First-principles data

Q: What does r2SCAN+rVV10 give for Cu₂CdI₂Br₂ in P2?
A: The energy separation between the two highest valence bands is 0.01 eV.

Task: estimate the DFT-r2SCAN result for YCuZn₄ intermetallic in Pmma.
Answer: EFG tensor eigenvalue V_zz for Y 3.70 ×10²¹ V/m², yttrium electric field gradient (EFG) asymmetry parameter 0.24, EFG tensor eigenvalue V_zz for Cu 1.70 ×10²¹ V/m², copper electric field gradient (EFG) asymmetry parameter 0.08, Cu quadrupolar coupling constant C_Q (absolute value) 9.02 MHz and highest pure quadrupole resonance frequency of copper 4.52 MHz

Q: What does r2SCAN+rVV10 give for Ca3Bi2Sb in P63/mcm?
A: The product of resistivity and electron mean free path along the least favourable axis is 95.3 ×10⁻¹⁶ Ω m².

Q: What does r2SCAN+D3(BJ) give for β-MoGe₂ in I4/mmm (-1.6% [001] uniaxial strain)?
A: The volume is 14.7 Å^3/atom.
In the lab, unstrained MoGe2 (Pnma) shows a volume of 15.65 Å³/atom (diffraction).

Task: estimate the DFT-r2SCAN result for MgCr₅S₈ (magnesium chromium sulfide) in I4̄m2 (remark: may be too low, without LO-TO splitting).
Answer: max. phonon frequency 414 cm⁻¹

Task: estimate the strained cells' stresses (r2SCAN+rVV10) result for CaCd2Se3 in Imm2.
Answer: longitudinal (P-wave) modulus fed into AMSET 58 GPa

Task: estimate the DFT-HSE06 result for 1T-ZrSe2 in P-3m1.
Answer: calculated bandgap 0.82 eV
Experimentally, it has a band gap of 1.2 eV.

Task: estimate the DFT-r2SCAN result for TiClF₃ in I4₁/a.
Answer: volume 21.0 Å^3/atom

Q: What does TASK give for the (100) surface plane of CaNi₃Sb₂ (calcium nickel antimonide) in C2/m (21.3-Å-thick slab)?
A: The work function Φ is 3.58 eV.

Task: estimate the PBEsol+D3 result for BiAlF₆ (bismuth aluminum fluoride) in R3̄ (at 16 GPa).
Answer: lowest optical phonon frequency at Γ (imaginary shown as negative) 65.09 cm⁻¹

Q: What does DFT-r2SCAN give for YSc3Ir4 in P4/mmm?
A: The electron occupation of the 4d subshell per yttrium atom is 2.3, the mean energy of the filled yttrium 4d states measured from the Fermi level is -3.17 eV, the electron occupation of the 3d subshell per scandium atom is 1.8, the mean energy of the filled scandium 3d states measured from the Fermi level is -2.91 eV, the electron occupation of the 5d subshell per iridium atom is 8.1 and the mean energy of the filled iridium 5d states measured from the Fermi level is -2.94 eV.

Q: What does r2SCAN+D3(BJ) give for C₂H₆Zn in P2₁/c (at 8 GPa)?
A: The volume is 6.8 Å^3/atom.

Task: estimate the DFT-r2SCAN result for Y₁₂Al₇P (yttrium aluminum phosphide) in I4/mcm.
Answer: heat of formation -0.54 eV/atom

Task: estimate the DFT-r2SCAN result for Rh4Pd2Sn2B in I4/mmm.
Answer: width of the hyperbolic frequency range 0.00 eV and interband ε_2 averaged over 800–2500 nm 50

Task: estimate the HSE06+SOC result for positive charge carriers (holes) in Mg₂AuGaSe₄ (magnesium gold gallium selenide) in I4̄2m.
Answer: 600 K Seebeck coefficient when doped to 1e+18 carriers per cubic centimeter 765 uV/K, 600 K Seebeck coefficient when doped to 1e+19 carriers per cubic centimeter 567 uV/K, 600 K Seebeck coefficient when doped to 1e+20 carriers per cubic centimeter 371 uV/K and 600 K Seebeck coefficient when doped to 1e+21 carriers per cubic centimeter 185 uV/K

Q: What does r2SCAN+rVV10 give for C₈H₁₄O₄ in P1?
A: The B/G ratio is 2.95, the speed of longitudinal sound waves is 3.90 km/s, the shear sound velocity is 1.88 km/s, the Debye sound velocity v_D is 2.12 km/s, the Debye temperature T_D is 316 K and the minimum lattice thermal conductivity is 1.1 W/(m·K).

Task: estimate the DFT-r2SCAN result for Y2Ni3RuGe4 in P-4m2.
Answer: mean net atomic charge of Y from Bader analysis 1.75 e, mean net atomic charge of Ni from Bader analysis -0.53 e, mean net atomic charge of Ru from Bader analysis -0.66 e and mean net atomic charge of Ge from Bader analysis -0.31 e

Task: estimate the r2SCAN with HSE06 band edges result for a molybdenum vacancy (VMo) in MoO₃ (molybdenum oxide) in Pna2₁ (remark: further charges may be stable).
Answer: E_ZPL (electron capture, initial charge 0) 1.54 eV, reorganization energy for electron capture by the q = 0 defect 1.21 eV, mean phonon energy of the q → q − 1 electron-capture transition with q = 0 77 meV, lower bound on the HR factor for electron capture at charge 0 15.7 and classical electron capture barrier for charge state 0 0.02 eV

Task: estimate the DFT-HSE06 result for La₂NiTiO₆ (lanthanum nickel titanium oxide) in R3̄.
Answer: calculated smallest direct band-gap energy E_g,dir 4.55 eV

Q: What does DFT-r2SCAN give for Ca₂CoPtN (calcium cobalt platinum nitride) in P4/mmm?
A: The minimum cobalt–nitrogen bond distance d_min is 1.76 Å, the minimum calcium–nitrogen bond distance d_min is 2.49 Å and the minimum calcium–platinum bond distance d_min is 3.05 Å.

Task: estimate the r2SCAN+rVV10 and r2SCAN result for Mg₃CdTe₄ (magnesium cadmium telluride) in P4̄3m.
Answer: frequency of the strongest IR mode 244 cm⁻¹, IR intensity of the most intense mode 1391 km/mol, sum of IR intensities 1802 km/mol and ω_LO,max 287 cm⁻¹

Task: estimate the DFT-r2SCAN result for La3Ag3Ga8 in Immm (remark: metallic, and in good metals electrons carry most of the heat).
Answer: B/G ratio 1.81, speed of longitudinal sound waves 4.23 km/s, shear sound velocity 2.38 km/s, Debye sound velocity v_D 2.65 km/s, Debye temperature T_D 288 K and minimum lattice thermal conductivity 0.67 W/(m·K)

Q: What does DFT-r2SCAN give for Ti₆O₁₁ (titanium oxide) in C2/m?
A: The heat of formation is -3.27 eV/atom.
Experiment gives Ti6O11 (P-1) a formation enthalpy of -5248.1 kJ/mol (298 K).

Task: estimate the HSE06+SOC result for Ca₂AgSi₃ (calcium silver silicide) in Fmmm.
Answer: Seebeck coefficient at zero doping and T = 300 K -3 uV/K, Seebeck coefficient at zero doping and T = 600 K -6 uV/K and Seebeck coefficient at zero doping and T = 900 K -10 uV/K